Simulation summary

Formula, Space group, System, experiment, Theory, Result
Sn4WSe10, R3m, -, -, r2SCAN+rVV10, atomic volume 24.4 Å³ per atom
K3B6O10Br, R3m, -, "volume = 13.12 Å³/atom (296 K, diffraction)", r2SCAN meta-GGA, atomic volume 13.1 Å³ per atom
Zn3SnSe5 (zinc tin selenide), P21, -, -, r2SCAN+rVV10, formation energy -0.67 eV/atom
Co5Ni, Cm, -, -, r2SCAN meta-GGA, partial DOS of Co 3d states at E_F per eV and Co atom 0.72; partial DOS of Ni 3d states at E_F per eV and Ni atom 0.53
InWO4 (indium tungsten oxide), C2/m, -, -, DFT (PBEsol), bulk modulus B_0 206 GPa
CaGe (calcium germanide), Pnma, spin-orbit: if heavy, -, r2SCAN with the coupling to phonons, "linear specific heat coefficient γ_el (r2SCAN, incl. any SOC correction) 2.07 mJ/(mol K²)"
Sc2MnAl intermetallic, P4/mmm, -, -, r2SCAN meta-GGA, bulk modulus B_0 72 GPa
Zr2Pt9Sn intermetallic, P4/mmm, "neutral tin on the platinum site (site 2 of 4), 24 atoms per supercell", -, GAM, "near-Fermi-level density of states (DOS, window half-width ≈ 0.4 eV) 0.526 states/eV per atom"